Computed values

NH₄AuBr₃ (space group Pmc2₁) was studied in r2SCAN+rVV10, where its bulk modulus equals 22 GPa.
Ca₂Mg₂Zn₁₅ intermetallic (space group R-3m) was studied in DFT-r2SCAN, where its bulk modulus equals 72 GPa.
MgSO₄ (magnesium sulphate) (space group Pmn2₁) was studied in DFT-r2SCAN, where its bulk modulus equals 86 GPa. In the lab, MgSO4 (Cmcm) shows a bulk modulus of 64.11 GPa (neutron powder diffraction to 6.4 GPa at room temperature).
Within DFT-r2SCAN, hafnium gallium lead boride (Hf₃GaPbB₃) (space group P321) is found to have a bulk modulus of 142 GPa.
Y₃O₄I (space group P4/mmm) was studied in DFT-r2SCAN, where its bulk modulus equals 68 GPa.
Sc₂Cu₃Al intermetallic (space group P6₃/mmc) was studied in DFT-r2SCAN, where its bulk modulus equals 111 GPa.
Within DFT-r2SCAN, Sc4C2SeS (space group P-6m2) is found to have a bulk modulus of 128 GPa.
Within DFT-r2SCAN, scandium gallium aluminum oxide (ScGaAl₂O₆) (space group Pna2₁) is found to have a bulk modulus of 174 GPa.
Mn₂LaSiN (space group Cmcm) was studied in DFT-r2SCAN, where its bulk modulus equals 96 GPa.
ZnLaCoAl₂ intermetallic (space group P4/mmm) was studied in SevenNet-l3i5 (machine-learned potential), where its bulk modulus equals 82 GPa.
Within DFT-r2SCAN, Ca2PdPtZn (space group Imm2) is found to have a bulk modulus of 78 GPa.
Within PET-OMat-S (machine-learned potential), Cu2HgGeS2Te2 (space group C2) is found to have a bulk modulus of 54 GPa.
copper tin telluride (Cu₅Sn₂Te₇) (space group C2) was studied in r2SCAN+rVV10, where its bulk modulus equals 57 GPa.
PbB₂SnO₆ (space group R-3) was studied in DFT-PBEsol, where its bulk modulus equals 118 GPa.
Within r2SCAN+U, bismuth nickel oxide (Bi₂Ni₆O₉) (space group P-3) is found to have a bulk modulus of 30 GPa.
LuCd₂SbO₆ (space group C2/m) was studied in MACE-MPA-0 (machine-learned potential), where its bulk modulus equals 147 GPa.
Within DFT-r2SCAN, calcium zinc gallium germanide (Ca₂Zn₄GaGe₃) (space group P-4m2) is found to have a bulk modulus of 70 GPa.
Rb2NiH4 (space group I4/mmm) was studied in DFT-PBEsol, where its bulk modulus equals 15 GPa.
BaIr2As2 (space group I4/mmm) was studied in DFT-r2SCAN, where its bulk modulus equals 96 GPa.
Within DFT-r2SCAN, Ag₂AsSe₃ (space group Imm2) is found to have a bulk modulus of 41 GPa.
Mg₃Au₂Ag₃ intermetallic (space group P-62m) was studied in DFT-PBEsol, where its bulk modulus equals 85 GPa.
Within DFT-r2SCAN, Nb₃CrMn₂ intermetallic (space group P4/mmm) is found to have a bulk modulus of 213 GPa.
Zr4PN2S (space group P-6m2) was studied in DFT-r2SCAN, where its bulk modulus equals 185 GPa.
La5Bi4Te (space group Immm) was studied in r2SCAN+rVV10, where its bulk modulus equals 55 GPa.